DFT results

Within r2SCAN with HSE06 band edges, a zirconium interstitial (Zrᵢ) in zircon (ZrSiO₄) is found to have a transition level above valence band (+1/0) of 5.20 eV, a transition level below conduction band (+1/0) of 1.25 eV, a transition level above valence band (0/-1) of 5.82 eV, a transition level below conduction band (0/-1) of 0.63 eV, a transition level above valence band (-1/-2) of 6.42 eV and a transition level below conduction band (-1/-2) of 0.02 eV.
Within r²SCAN, Mn₂FeAl₈ (Cmcm) is found to have a shear modulus of 79 GPa and a Young's modulus of 189 GPa.
Within r²SCAN, CsAl₂Ti₂F₁₅ (R-3c) is found to have a density of 3.28 g/cm³, an energy above competing phases of 20 meV/atom and a cohesive energy of 5.23 eV/atom.
BaZnOTe (P6₃mc) was studied in a model fitted to full electron-phonon transport (PBEsol, on bands fitted to HSE06's, with spin-orbit coupling), where its best power factor with holes, as a mean over directions, by a model fitted to full matrix elements equals 4.0 μW/(cm K²) and its best power factor with electrons, as a mean over directions, by a model fitted to full matrix elements equals 3.2 μW/(cm K²).
Rb2BeCdAs2 (P-4m2) was studied in r2SCANh, where its calculated band gap equals 1.27 eV.
glassy Al₀.₇₂Ge₀.₂₈O₁.₆₄ was studied in r2SCAN+rVV10 (remark: a learned potential made the glass), where its density equals 3.647 g/cm³, its Young's modulus equals 128.567 GPa, its mean coordination of the cations equals 4.575, its mean bond length equals 1.809 Å and its formation energy equals -2.735 eV/atom.
In experiments on Tl3AsSe3 (R3m), the band gap is 1.3 eV. Within HSE06 with spin-orbit coupling, thallium arsenic selenide (Tl₃AsSe₃) (R3m) (structure relaxed with r2SCAN+rVV10) is found to have a calculated band gap of 0.92 eV.
Within r2SCAN+rVV10, C₃₆H₃₆N₂Si₂ (P-1) is found to have a formation energy of -0.01 eV per atom.
CsMgCo₂Br₈ (P-1) was studied in r2SCAN+U+rVV10, where its volume equals 29.7 Å³ per atom.
Within r2SCAN+U, La₂MgMnO₆ (R-3) is found to have a mean on site force constant (La) of 175 N/m, a mean on site force constant (Mg) of 204 N/m, a mean on site force constant (Mn) of 488 N/m and a mean on site force constant (O) of 185 N/m.
The (100) surface of CoGeTe (Pbca) (ending in Ge over Te) was studied in r²SCAN, where its outer atoms move out from slab middle (Ge) equals -0.13 Å.
Within r²SCAN, Mg₅Sn₃ (P4/mmm) (with the lattice vectors of Cd₅Sn₃) is found to have a bulk modulus of 41 GPa.
YAgSnTe3 (P21/m) was studied in r2SCAN+rVV10, where its hole mass (along b) equals 0.29 m_e, its hole mass (at 10° from the normal to the ab plane) equals 0.78 m_e and its hole mass (at 10° from a) equals 0.84 m_e.
Within GGA-PBEsol, LaCd2HgSi (I4mm) is found to have a lowest optical phonon at the zone centre (negative if imaginary) of 56.02 cm⁻¹.
Within r2SCAN with spin–orbit coupling, n-type carriers in glaserite-type K₃ErV₂O₈ (P-3m1) is found to have a Seebeck coefficient at 600 K (doping 1e+18 per cm³) of -717 μV/K, a Seebeck coefficient at 600 K (doping 1e+19 per cm³) of -519 μV/K, a Seebeck coefficient at 600 K (doping 1e+20 per cm³) of -324 μV/K and a Seebeck coefficient at 600 K (doping 1e+21 per cm³) of -148 μV/K.
Within r²SCAN, FeSi-type RuGe is found to have an electron density of states mass of 18 m_e, an effective density of conduction states at 300 K of 2e+21 per cm³, a distance to the next conduction band of 0.00 eV, a hole mass of 2.0 m_e, a hole density of states mass of 5.8 m_e and an effective density of valence states at 300 K of 3.5e+20 per cm³.
A cadmium–magnesium defect pair (Cd_In–Mg_In) in zinc-blende indium monophosphide was studied in HSE, where its binding energy (positive if they attract) (Cd_In(-1) + Mg_In(-1) + h⁺ → Cd_In–Mg_In(-1)) equals -0.03 eV and its binding energy (positive if they attract) (Cd_In(-1) + Mg_In(-1) → Cd_In–Mg_In(-2)) equals -0.30 eV.
RhGa₃ (P4₂/mnm) was studied in r2SCAN with spin–orbit coupling (remark: The undoped crystal's own electrons and holes change the coefficient by 10 μV/K or more up to 10²¹ per cm³ at 300 K, up to 10²¹ at 600 K and up to 10²¹ at 900 K, and the second set's often at heavier doping and lower temperature too. Those values, of which some even have their sign reversed, hang on the overlap, and on giving electrons and holes the same relaxation time. HSE06 gives these bands no gap), where its undoped conductivity over relaxation time (300 K) equals 65 ×10¹⁸ per Ω m s, its undoped conductivity over relaxation time (600 K) equals 71 ×10¹⁸ per Ω m s and its undoped conductivity over relaxation time (900 K) equals 77 ×10¹⁸ per Ω m s.
Hf5MnZn4 (P4/mmm) was studied in r²SCAN, where its bulk modulus equals 133 GPa.
Within r²SCAN, Ca₂LaTaO₆ (R-3) is found to have a bulk over shear modulus of 2.10, a longitudinal sound speed of 6.21 km/s, a transverse sound speed of 3.35 km/s, a mean sound speed of 3.74 km/s, a Debye temperature of 457 K and a minimum lattice thermal conductivity of 1.2 W/(m K).
Within r2SCAN with spin–orbit coupling, n-type carriers in K₅La₄Si₄O₁₆F (I-4) (remark: The electrons are so heavy that they may hop rather than move in bands, which the calculation assumes) is found to have a highest power factor over relaxation time (300 K) of 1.1 ×10¹⁰ W/(m K² s), a highest power factor over relaxation time (600 K) of 0.74 ×10¹⁰ W/(m K² s) and a highest power factor over relaxation time (900 K) of 0.57 ×10¹⁰ W/(m K² s).
Within r2SCAN+rVV10, Na₂MnHf₂Se₆ (C2/m) is found to have an electron density of states mass of 1.4 m_e, an effective density of conduction states at 300 K of 4.3e+19 per cm³, a distance to the next conduction band of its spin of 0.06 eV, a hole mass of 2.8 m_e, a hole density of states mass of 4.7 m_e and an effective density of valence states at 300 K of 2.6e+20 per cm³.
Within r2SCAN with spin–orbit coupling, holes in the valence band of Sr₃SeS₂ (P-3m1) is found to have a Seebeck coefficient at 900 K (doping 1e+18 per cm³) of 686 μV/K, a Seebeck coefficient at 900 K (doping 1e+19 per cm³) of 488 μV/K, a Seebeck coefficient at 900 K (doping 1e+20 per cm³) of 296 μV/K and a Seebeck coefficient at 900 K (doping 1e+21 per cm³) of 137 μV/K.
Experimentally, Ba5In4Te4S7 (Imm2) has a band gap of 2.13 eV (optical absorption edge). Within G₀W₀@HSE06, Ba₅In₄Te₄S₇ (Imm2) (structure relaxed with r2SCAN+rVV10) is found to have a calculated least direct gap of 2.69 eV.
Within r²SCAN, ScPtZn₂ (Pmmn) is found to have a plasma frequency of 4.25 eV, a rms Fermi velocity of 5.20 ×10⁵ m/s, a resistivity times mean free path of 15.3 ×10⁻¹⁶ Ω m², a lowest plasma frequency of 3.85 eV, a highest plasma frequency of 4.50 eV and a resistivity times mean free path along best axis of 14.4 ×10⁻¹⁶ Ω m².
Within r²SCAN, La₂Co₂Ga₂C (C2/m) is found to have a nearest neighbours (Co–C) of 1.76 Å, a nearest neighbours (Co–Ga) of 2.39 Å and a nearest neighbours (La–C) of 2.76 Å.
A (100)-oriented film of LuZnSn₂ (around 8 Å in thickness) was studied in WC, where its calculated band gap equals 0.00 eV.
Within r2SCAN+U, MoP₂O₇ (P2₁) is found to have a mean spins with what they induce (Mo) of 2 μB.
Within r2SCAN with HSE06 band edges, interstitial Al in GaAlP2 (P-4m2) (remark: further charges may be stable) is found to have a transition level above valence band (+1/0) of 2.22 eV and a transition level below conduction band (+1/0) of 0.06 eV.
Within G0W0+BSE, NaLiSrSiO₄ (I-4) ((001) plane strained biaxially by -3%, remaining dimensions unchanged) is found to have a binding energy of the lowest direct exciton of 0.759 eV, an energy of the lowest bright exciton of 7.072 eV and a refractive index at 589 nm with excitons of 1.752.
Li₂EuGeS₄ (I-42m) was studied in r²SCAN, where its field gradient Vzz (Li) equals 0.195 ×10²¹ V/m², its field gradient's asymmetry (Li) equals 0.00, its quadrupole coupling size (Li) equals 0.189 MHz, its highest NQR line (Li) equals 0.094 MHz, its field gradient Vzz (Eu) equals -1.45 ×10²¹ V/m² and its field gradient's asymmetry (Eu) equals 0.00.
Within r²SCAN, the La₂Al₃Ge₄ (001) surface (Cmce) (Ge-terminated, with La beneath) is found to have a work function of 3.67 eV.